DFT results

1. RbKSn2O3 (R-3m): HSE calculated min. direct gap 1.83 eV, calculated SOC-corrected band gap 1.73 eV, ρ 4.27 g/cm^3, formation energy ΔE_cp relative to the most competing phases 3 meV/atom
2. Na₅Cm₄Si₄O₁₇ (I4̄): r²SCAN calculated min. direct gap 0.24 eV
3. In1 La1 O8 W2 (I4̄): HSE calculated min. direct gap 2.57 eV, calculated SOC-corrected band gap 2.35 eV
4. La2 Mo1 O6 (Ccce): HSE calculated min. direct gap 4.12 eV, calculated SOC-corrected band gap 3.99 eV; vs experimental value: La2 Mo1 O6 (I-42m): band gap = 3.65 eV (powder, absorption edge from reflection spectrum)